Computed values

Task: estimate the an estimate of Ce³⁺'s light (r²SCAN+U ΔSCF and a learned potential's force constants, scaled to measurement) result for orthorhombic Ba2 Ca1 Ga2 N4 [No. 52].
Answer: estimated energy of Ce³⁺'s 5d-4f emission 2.09 eV

Task: estimate the an estimate of Ce³⁺'s light (r²SCAN+U ΔSCF and a learned potential's force constants, scaled to measurement) result for monoclinic LuAM [No. 14].
Answer: estimated energy of Ce³⁺'s 5d-4f emission 2.91 eV

Task: estimate the an estimate of Ce³⁺'s light (r²SCAN+U ΔSCF and a learned potential's force constants, scaled to measurement) result for tetragonal Ba1 Ga3 Li1 N4 [No. 84].
Answer: estimated energy of Ce³⁺'s 5d-4f emission 2.10 eV